compound; symmetry; case; measured; functional; remark; result
IGZO (ZnInGaO4); #160; cobalt atom occupying a zinc lattice site; -; DD-RSH-CAM; further charges may be stable; PL FWHM (300 K, hole capture, initial charge 0) 0.73 eV
MnPtO4; #14; -; -; r2SCAN+U; -; "⟨q_Bader⟩(Mn) 2.05 e; ⟨q_Bader⟩(Pt) 1.75 e; ⟨q_Bader⟩(O) -0.95 e"
NiIr4; #87; -; -; r2SCAN; -; "worst-axis resistivity scaling figure of merit ρ0 × λ 6.97 ×10⁻¹⁶ Ω m²; degree of transport spin polarisation -36 %"
SrPr2Se4; #122; -; -; r2SCAN+rVV10; 4f levels left out; "formation energy relative to the convex hull 0.0 meV/atom; calculated density 6.15 g/cm^3"
Sc4AlC2Sb; #187; -; -; r2SCAN; -; "imaginary part of the interband dielectric function at 3 eV 7.9; imaginary part of the interband dielectric function at 5 eV 8.4"
ScRu5Al4; #123; -; -; r2SCAN; -; "intraband plasma frequency 6.22 eV; Fermi velocity vF (rms) 4.79 ×10⁵ m/s; electrical resistivity times electron MFP 7.31 ×10⁻¹⁶ Ω m²; lowest plasma frequency ωp 4.99 eV; largest principal value of ωp 6.75 eV; electrical resistivity times electron mean free path (ρ·λ) for transport along the best axis 6.06 ×10⁻¹⁶ Ω m²"
SnTiO3; #11; -; SnTiO3 (R-3): band gap = 1.82 eV (powder, diffuse reflectance); AM05+U; -; theoretical energy band gap 2.42 eV
C13H13CuN3O3; #4; -; -; r2SCAN+rVV10; -; "C44 6.1 GPa; C55 5.7 GPa; C66 5.6 GPa; C15 -3.0 GPa; C25 1.1 GPa; C35 -7.5 GPa"
Y2IrGe2; C2/m; (010) surface, ending in Y2IrGe2 over Y2IrGe2; -; r2SCAN; -; surface energy γ 1.68 J m⁻²
BiMnO(PO4); P21/c; -; -; r2SCAN+U; -; C46 7.5 GPa
Rb2KCeBr6; #14; -; -; r2SCAN+U; -; "VBM offset between the two spin channels 1.55 eV; energy separation between the spin-up and spin-down conduction band minima 0.86 eV"
RbBi(SeO4)2; #148; -; -; r2SCAN shifted to the HSE06 gap; -; "photon energy at which the direct absorption coefficient reaches 1 μm⁻¹ 4.90 eV; theoretical energy difference ΔE (absorption onset minus band gap) 0.10 eV; photon energy at which the direct absorption coefficient reaches 10 μm⁻¹ 5.28 eV; direct optical absorption coefficient α at λ = 589 nm 0.00 per μm; η_max of an ideal 0.5 μm thick solar cell (direct transitions only) 0.0 %"
AuIn5S8; #216; -; -; r2SCAN; -; "centroid of the phonon DOS 183 cm-1; Debye temperature from the first moment of the phonon density of states 351 K; maximum phonon gap width Δω_max 0 cm-1; zero-point energy (ZPE) 34.0 meV/atom; specific isochoric heat capacity cv at T = 298 K 0.314 J/g·K"
CoNiSn2; P-3m1; -; -; HSE06; -; ΔEf 0.02 eV per atom
Hf2Nb2Ru; I4/mmm; -; -; r2SCAN; -; "reflectance at 450 nm 55 %; reflectance at 550 nm 56 %; reflectance at 633 nm 56 %; reflectance at 650 nm 56 %"
Ti3MoIn2; Cmmm; -; -; r2SCAN; -; mean imaginary dielectric constant ε₂ due to interband transitions at wavelengths of 800 to 2500 nm 32
BaCa2Zr2O7; Imm2; -; -; r2SCAN; -; "mean Ba on-site force constant 73 N/m; mean Ca on-site force constant 200 N/m; mean Zr on-site force constant 325 N/m; mean O on-site force constant 159 N/m"
Ti2CrGe2; P4/mbm; -; -; r2SCAN; -; "volume magnetization μ0M 0.17 T; spin polarization of the density of states at the Fermi level 14 %"
bilayer CoTe2; -; -; -; r2SCAN+rVV10; this method failed a lab check: work of separation; work of separation 0.773 J m⁻²
diantimony trioxide (Sb2O3); #114; -; "Sb2O3 (phase not stated): refractive index = 2.29 (at 589 nm, cation coordination 6, mean if anisotropic); Sb2O3 (valentinite, Pccn): size of the birefringence = 0.17 (single crystal)"; PBEsol; -; "lowest optical phonon frequency at Γ (imaginary shown as negative) 23.64 cm-1; direction-averaged optical dielectric constant 6.259; orientationally averaged refractive index in the long-wavelength limit 2.502; birefringence Δn (ne − no) 0.099"
CH4; C2/c; at 8 GPa; -; rVV10; -; theoretical minimum direct band gap 8.112 eV
SrTi(BO3)2; #148; -; -; r2SCAN; -; "Vzz(O) 5.57 ×10²¹ V/m²; ηQ(O) 0.96; O quadrupolar coupling magnitude 3.45 MHz; frequency of the uppermost O NQR line 0.918 MHz"
boron nitride (BN); #194; interstitial arsenic diffusion, hexagonal, q = -1; -; r2SCAN; -; migration barrier within the (0 0 1) plane 0.23 eV
Ru2CuPtO8; #71; -0.5% biaxial strain parallel to (100); -; PBEsol; -; lowest optical phonon frequency at Γ (imaginary shown as negative) 56.84 cm-1
CdSnS; P3m1; -; -; HSEsol; -; theoretical energy band gap 0.00 eV
LaRhZn3; #11; -; -; r2SCAN; -; "imaginary part of the interband dielectric function at 3 eV 15; imaginary part of the interband dielectric function at 5 eV 7.0"
Sc4BiSe3; I4/mmm; -; -; HSE06; -; ΔEf -1.47 eV per atom
CuSeO3·2H2O; P212121; -; -; r2SCAN; without LO-TO splitting; top zone-centre optical mode 3632 cm-1
Ti5O; #15; -; -; r2SCAN; -; "imaginary part of the interband dielectric function at 3 eV 16; imaginary part of the interband dielectric function at 5 eV 6.2"
SnSe; P21/m; sheet, 4 layers; SnSe (orthorhombic (GeS-type, Pnma)): surface electron affinity = 4.03 eV ((100) face, photoemission plus optical absorption); rVV10; doubtful: the cells may differ in a second way, such as a distortion that only some of them made, so their differences needn't come from the stated change; CBM depth below vacuum 3.87 eV
La6ZnIn2; #189; -; -; r2SCAN; -; "intraband plasma frequency 2.24 eV; Fermi velocity vF (rms) 2.70 ×10⁵ m/s; electrical resistivity times electron MFP 29.9 ×10⁻¹⁶ Ω m²; lowest plasma frequency ωp 1.64 eV; largest principal value of ωp 3.11 eV; electrical resistivity times electron mean free path (ρ·λ) for transport along the best axis 17.2 ×10⁻¹⁶ Ω m²"
Na3Sr2UTe6; #12; -; -; r2SCAN+rVV10; -; "shortest U–Te distance 3.00 Å; shortest Na–Te distance 3.17 Å; shortest Sr–Te distance 3.28 Å"